Within PBEsol, the (110) surface of Sc$_{3}$Te$_{4}$ (No. 12) (11.6 Å slab) is found to have a work function of 4.3 eV. YScRhPt (No. 99) was studied in PBEsol (remark: doubtful), where its density of states within about 0.2 eV of the Fermi level equals 0.488 states/eV per atom and its mean Fermi velocity equals 5.624 10⁵ m/s. Ca2AuZn2Sb3 (P63/mmc) (at 0.5 GPa) was studied in HSE06, where its density of states within about 0.4 eV of the Fermi level equals 0.059 states/eV per atom. PtNiAl$_{2}$ (No. 225) was studied in r²SCAN, where its density of states within about 0.2 eV of the Fermi level equals 0.376 states/eV per atom, its mean Fermi velocity equals 8.217 10⁵ m/s, its Drude plasma energy (mean over directions) equals 7.392 eV and its resistivity times mean free path, ρλ (mean over directions) equals 7.966 10⁻¹⁶ Ω m². Within r²SCAN+U, TlMnMoO$_{6}$ (No. 149) is found to have a volume of 12 Å³ per atom. Within r²SCAN, MgCu$_{2}$Zn$_{3}$ (No. 63) is found to have a volume of 15 Å³ per atom. Within r²SCAN+U, TlPuO$_{3}$(SeO$_{3}$) (No. 1) is found to have a formation energy of -1.5 eV per atom. TiCu (No. 65) was studied in SOGGA, where its volume equals 14 Å³ per atom. Measurements on TiCu (P4/mmm) find a volume of 14.08 Å³/atom (diffraction). Within r²SCAN+rVV10, Eu(SH)Br (No. 186) is found to have an energy above hull of 76 meV/atom, a cohesive energy of 3.82 eV/atom and a density of 4.26 g/cm³. Within r²SCAN, YZr4O9 (P1) (at 5 GPa) is found to have a density of states within about 0.4 eV of the Fermi level of 0.284 states/eV per atom. Within r²SCAN+rVV10, BaGa$_{4}$C$_{5}$ (No. 11) is found to have a net magnetic moment of 0.0 μB per atom. Hf$_{2}$ZrSb (No. 63) was studied in r²SCAN, where its resistivity times mean free path along worst axis equals 71.6 ×10⁻¹⁶ Ω m². Within PBEsol, FePt$_{2}$Hg (No. 123) is found to have a lowest optical phonon at the zone centre (negative if imaginary) of 61.85 cm⁻¹. IrSbP (No. 14) was studied in r²SCAN, where its highest polar longitudinal frequency equals 429 cm-1. CaInGaSn (No. 47) was studied in r²SCAN, where its quadrupole coupling size (In) equals 79.9 MHz, its highest NQR line (In) equals 12.9 MHz, its field gradient Vzz (Ga) equals 4.45 ×10²¹ V/m², its field gradient's asymmetry (Ga) equals 0.67, its quadrupole coupling size (Ga) equals 18.4 MHz and its highest NQR line (Ga) equals 9.87 MHz. Within r²SCANh+SOC, BaInAlTe$_{4}$ (No. 125) is found to have a volume of 38 Å³ per atom. V$_\text{Mg}$ in MgHgSn$_{2}$As$_{4}$ (No. 82) was studied in r²SCAN+rVV10 with HSE06 band edges (remark: further charges may be stable), where its transition level above valence band (+1/0) equals 0.19 eV, its transition level below conduction band (+1/0) equals 0.26 eV, its transition level above valence band (0/-2) equals 0.20 eV and its transition level below conduction band (0/-2) equals 0.26 eV. Co$_\text{i}$ in ReTe$_{2}$ (No. 2) was studied in r²SCAN+rVV10, against HSE06's band edges, where its defect's acceptor level, above the valence-band top equals 0.82 eV and its defect's deepest level, from the nearer band edge equals 0.05 eV. Cs$_{3}$Ce$_{3}$ThSe$_{8}$ (No. 166) was studied in r²SCAN+rVV10 shifted to the HSE06 gap, where its refractive index at long wavelengths equals 2.05, its electronic permittivity equals 4.19, its refractive index at 589 nm equals 2.11, its birefringence at long wavelengths equals 0.104, its birefringence at 589 nm equals 0.122 and its Abbe number equals 22. Within r²SCAN, RbCd(CO$_{3}$)F (No. 187) is found to have a bulk over shear modulus of 2.69, a longitudinal sound speed of 4.71 km/s, a transverse sound speed of 2.35 km/s, a mean sound speed of 2.64 km/s, a Debye temperature of 321 K and a minimum lattice thermal conductivity of 0.88 W/(m K). Within r²SCAN+U, SrFe2O4 (P21/m) (at 300 K) is found to have a lattice thermal conductivity (a) of 8.4 W/(m K), a lattice thermal conductivity (b) of 8.0 W/(m K) and a lattice thermal conductivity (c) of 5.8 W/(m K). ZnInGaTe$_{4}$ (No. 82) was studied in r²SCAN with spin–orbit coupling, where its undoped Seebeck coefficient (600 K) equals -361 μV/K and its undoped Seebeck coefficient (900 K) equals -244 μV/K. Within r²SCAN+U, Tutton salt Tl$_{2}$Ni(SeO$_{4}$)$_{2}$·6H$_{2}$O is found to have a site moments (Ni) of 1.73 μB. TaPt$_{2}$ (No. 63) was studied in PBEsol, where its volume equals 16 Å³ per atom. As measured, TaPt2 (Cmcm) has a volume of 15.90 Å³/atom (diffraction).